According to r2SCAN meta-GGA, ZnGa2GeN4 [Pmn2_1, no. 31] (temperature: 300) has a lattice thermal conductivity κ_L in the c direction at 300 K from the phonon BTE with the r2SCAN functional of 94.64 W/mK.
According to r2SCAN meta-GGA, delafossite AuAlO2 [R-3m, no. 166] (temperature: 300) has a lattice thermal conductivity κ_L in the c direction at 300 K from the phonon BTE with the r2SCAN functional of 35.23 W/mK.
At the r2SCAN meta-GGA level, ScGaO3 [C2/m, no. 12] (temperature: 300) shows a lattice thermal conductivity κ_L in the c direction at 300 K from the phonon BTE with the r2SCAN functional of 18.33 W/mK.
At the r2SCAN meta-GGA level, NaBO2 [R-3c, no. 167] (temperature: 300) shows a lattice thermal conductivity κ_L in the c direction at 300 K from the phonon BTE with the r2SCAN functional of 1.15 W/mK.
At the r2SCAN meta-GGA level, ScAlCO [R-3m] (temperature: 300) shows a lattice thermal conductivity κ_L in the c direction at 300 K from the phonon BTE with the r2SCAN functional of 16.77 W/mK.
At the r²SCAN+rVV10 level, CaCd2Sb2 [P-3m1, no. 164] (temperature: 300) shows a lattice thermal conductivity κ_L in the c direction at 300 K from the phonon BTE with the r2SCAN functional of 1.77 W/mK. As measured, it has a thermal conductivity of 1.06 W/(m K) (295 K, less the electrons' part, measured total less a negligible Wiedemann-Franz part).
At the r2SCAN meta-GGA level, chalcopyrite BeSiN2 [I-42d] (temperature: 300) shows a lattice thermal conductivity κ_L in the c direction at 300 K from the phonon BTE with the r2SCAN functional of 204.60 W/mK.
At the r²SCAN+rVV10 level, BeGeN2 [I-42d] (temperature: 300) shows a lattice thermal conductivity κ_L in the c direction at 300 K from the phonon BTE with the r2SCAN functional of 92.16 W/mK.